r²SCAN with HSE06 band edges predicts that Si on B's site in Sr2CaBN3 [P4/mmm] (remark: further charges may be stable) has an unpaired electron count at charge 0 of 1, an unpaired electron count at charge -1 of 0.00 and an unpaired electron count at charge -2 of 1.
r2SCAN predicts that La$_{3}$Rh$_{2}$Ga$_{3}$ [P-62m, No. 189] has an unscreened free-carrier plasma energy ħω_p of 3.44 eV, a lowest unscreened intraband plasma energy over electric-field directions of 2.78 eV, a lowest-energy plasmon of 6.13 eV, a −ε′/ε″ (633 nm) of 0.36, a percentage of solar radiation absorbed by an opaque slab of 39 % and a luminous transmittance of a 10 nm thick film of 29 %.
WC gives YRh$_{2}$P$_{2}$ [P4/nmm, No. 129] a DOS near E$_{F}$ (about ±0.2 eV) of 0.501 states/eV per atom.
r2SCAN predicts that Ba$_{2}$AgPtO$_{6}$ [I4/m, No. 87] (T/K = 300) has an a-axis κ$_{ph}$ within one 100 nm crystallite of 1.6 W/(m·K), a κ$_{L}$ along b in a single 100 nm grain of 1.6 W/(m·K) and a c-axis κ$_{ph}$ within one 100 nm crystallite of 1.2 W/(m·K).
r2SCAN gives LiNbO3-type LiOsO3 [R3c] a theoretical density of 8.33 g/cm³, an energy above the lowest-energy combination of other phases of -31 meV per atom and a crystal binding energy relative to isolated atoms of 5.16 eV atom⁻¹.
r2SCAN gives La$_{6}$UO$_{12}$ [R-3, No. 148] an average on-site force constant of La of 197 N/m, an average on-site force constant of U of 622 N/m and an average on-site force constant of O of 131 N/m.
r²SCAN with HSE06 band edges gives Si on Mg's site in MgSiAsP [I212121] a zero-phonon line for hole capture in charge state +1 of 1.12 eV, a Franck–Condon relaxation energy on hole trapping by the +1 charge state of 0.42 eV, a mean phonon energy ħω for hole capture at q = +1 of 34 meV, a lower bound on the HR factor for hole capture at charge +1 of 12.3, a classical NMP hole-capture barrier (initial charge state +1) of 0.29 eV and a peak emission energy E$_{em}$ for hole capture at charge +1 (if radiative) of 0.70 eV.
r²SCAN+rVV10 gives Rh(111)/AlF$_{3}$(01−12) (rhombohedral trifluoride type) a separation between the metal and substrate slabs of 2.15 Å.
r2SCAN predicts that LiSi$_{2}$N$_{3}$ [Cmc2$_{1}$, No. 36] has an ε$_{inf}$ of 4.02, an ionic part of the relative permittivity of 4.42, a refractive index n of 2.00, a birefringence of 0.042, an electronic zero-frequency reflectivity R(0) of 0.112 and an optical polarizability of 6.96 Å³ per formula unit.
r²SCAN with HSE06 band edges predicts that Be on B's site in Tb3WO6(BO3) [P63] (remark: 4f levels left out) has a trap level E$_{t}$ − E$_{v}$ (-/0) of 1.25 eV and a trap depth E$_{c}$ − E$_{t}$ (-/0) of 3.61 eV.
PBEsol gives Cs$_{2}$Na$_{2}$Mg$_{4}$As$_{3}$P [I4mm, No. 107] (pressure: 2 GPa) a calculated lowest direct bandgap of 1.046 eV.
r2SCAN gives a (001)-oriented TaAgAu surface [P4/nmm, No. 129] (outermost layer Ag, subsurface Au) an isotropic part of the surface stress tensor (positive for tension) of 0.9 N/m.
DD-RSH-CAM gives Li$_\text{Sr}$ in SrNiF$_{6}$ [R-3m, No. 166] a trap level E$_{t}$ − E$_{v}$ (-/0) of 2.23 eV and a trap depth E$_{c}$ − E$_{t}$ (-/0) of 5.12 eV.
r2SCAN predicts that Ag(BF$_{4}$)$_{3}$ [R3c, No. 161] has a magnetization M of 0.12 μB per atom.
r2SCAN predicts that Sn$_{2}$Nb$_{5}$O$_{12}$ [P-1, No. 2] has a theoretical density of 5.45 g/cm³, an energy above the lowest-energy combination of other phases of 125 meV per atom, a crystal binding energy relative to isolated atoms of 6.28 eV atom⁻¹ and an electronic DOS g(E$_{F}$) of 0.10 per eV per atom.
Experimentally, KNO2 (Cm) has a volume of 18.41 Å³/atom (diffraction). rev-vdW-DF2 gives potassium nitrite (KNO$_{2}$) [Cm, No. 8] a volume of 18.3 Å^3/atom.
r2SCAN predicts that La$_{2}$Pd$_{2}$O$_{5}$ [P4$_{2}$/m, No. 84] has a specific heat capacity at room temperature of 0.327 J/(g K).
r2SCAN gives a (111)-oriented MgWRu$_{2}$ surface [Fm-3m, No. 225] (outermost layer a half layer of Mg, subsurface Ru) a workfunction of 3.91 eV.
r²SCAN+rVV10 predicts that a (001)-oriented C$_{4}$H$_{6}$O$_{7}$Sr surface [P2$_{1}$, No. 4] (outermost layer H (out of HO), subsurface a half layer of O, H, Sr, a half layer of O, O (out of HO) and O, from the bulk band edges) has a conduction band minimum below the vacuum level of 0.60 eV.
r²SCAN+U gives monoclinic cerium niobate a depth of the opposite-spin VBM below the overall VBM of 2.91 eV and a spin splitting between the conduction band edges of 0.07 eV.
r2SCAN gives Ba6CuAu3 [P21/m] a V$_{zz}$(Cu) of -3.35 ×10²¹ V/m², an asymmetry parameter η of the Cu EFG tensor of 0.14, a magnitude of C$_{Q}$(Cu) of 17.8 MHz and a max. NQR freq. (Cu) of 8.93 MHz.
r2SCAN predicts that ZnS [P3m1] has an electron Fröhlich parameter α$_{e}$ of 0.535, an electron-polaron binding energy E$_{b}$ of 23 meV, a polaron-renormalized electron effective mass of 0.22 m₀ and an average LO phonon energy of 42 meV.
r2SCAN gives HgCoF$_{6}$ [Fm-3m, No. 225] a volume of 17.4 Å^3/atom.
PBEsol+D3 gives C$_{4}$H$_{9}$N$_{7}$ [P2$_{1}$/m, No. 11] (pressure: 2 GPa) (remark: doubtful) a direction-averaged hole mass m$_{h}$ (harmonic mean) of 6.223 m₀.